Crystal & Space group & Case & Functional & Remark & Magnetization M [μB per atom] & measured \\
\hline
Zr2NiNaF11 & C2/m & - & r²SCAN+U & - & 0.0 & - \\
BiTiS2 & P-6m2 & - & r2SCAN & - & 0.2 & - \\
CoCaS2O8 & C2/m & uniaxially strained by +1% along [100], zero transverse strain & HSE06 & - & 0.2 & - \\
YMnInS3 & Pnma & - & r2SCAN & - & 0.0 & - \\
Cs2UCd2As4 & C2/m & - & r²SCAN+rVV10 & - & 0.0 & - \\
InPd & P213 & - & PBEsol & - & 0.0 & - \\
K4Rb6Cs4Si4Te3F24 & R-3m & - & r2SCAN & - & 0.0 & - \\
Pu2HgF7 & P-1 & - & r²SCAN+U & - & 0.9 & - \\
AlIn3La12 & P4/mmm & - & r2SCAN & - & 0.2 & - \\
FeWTa2 & P4/mmm & AFM stacking of FM (110) layers & r2SCAN & - & 0.0 & - \\
C6H18O6P3RuS6 & C2/c & - & r²SCAN+rVV10 & - & 0.0 & - \\
Nb2RuO6 & R3 & - & r2SCAN & - & 0.0 & - \\
tau-MnAl & P4/mmm & - & r2SCAN & - & 0.0 & - \\
L12-ordered Pt3Co & - & - & r²SCAN+rVV10 & doubtful: the run may have ended in a false, metastable or unconverged electronic or spin state & 0.8 & saturation moment per atom 0.7 μB \\
Sc3MnZn2 & P4/mmm & - & r2SCAN & - & 0.0 & - \\
Sc2Ge & Pnma & - & r2SCAN & - & 0.0 & - \\
NiNb3Si2 & Pnma & - & r2SCAN & - & 0.0 & - \\
AlFe4Co8Si3 & Pm-3m & (001)-plane biaxial strain: -1.5% & PBEsol & - & 1.3 & - \\
ZnCo2Nb & Fm-3m & (001)-plane biaxial strain: +1.2% & r2SCAN & - & 0.3 & - \\
ZnCrTiSe3S & Cmcm & - & r²SCAN+rVV10 & - & 0.5 & - \\
Pt2Ba3O9 & R-3c & - & r2SCAN & - & 0.3 & - \\
Sn2Pd2Nd & I4/mmm & at the lattice parameters of NdPd2Ge2 & PBEsol+SOC & - & 0.7 & - \\
C14H10Br4FeS9 & P-1 & - & r²SCAN0 & - & 0.1 & - \\
Cr3RhIr4 & I4/mmm & - & r2SCAN & - & 0.0 & - \\
Ca3Th2PuAs6 & C2/m & - & r²SCAN+rVV10 & - & 0.0 & - \\
CrCoTlSe3 & P21/m & - & r2SCAN & - & 0.0 & - \\
K16Bi7AlCl40 & Cm & - & HSEsol & - & 0.0 & - \\
Fe4Mn3V2Si3 & Imm2 & - & r2SCAN & - & 0.2 & - \\
VH2 & I4/mmm & - & r2SCAN & - & 0.0 & - \\
Pu2Rb2O7 & Imma & - & r²SCAN+U & - & 0.4 & - \\
Np2CeBa3O9 & P-3m1 & - & r²SCAN+U & - & 0.0 & - \\
WK3Rb2O6 & C2/m & - & r2SCAN & - & 0.1 & - \\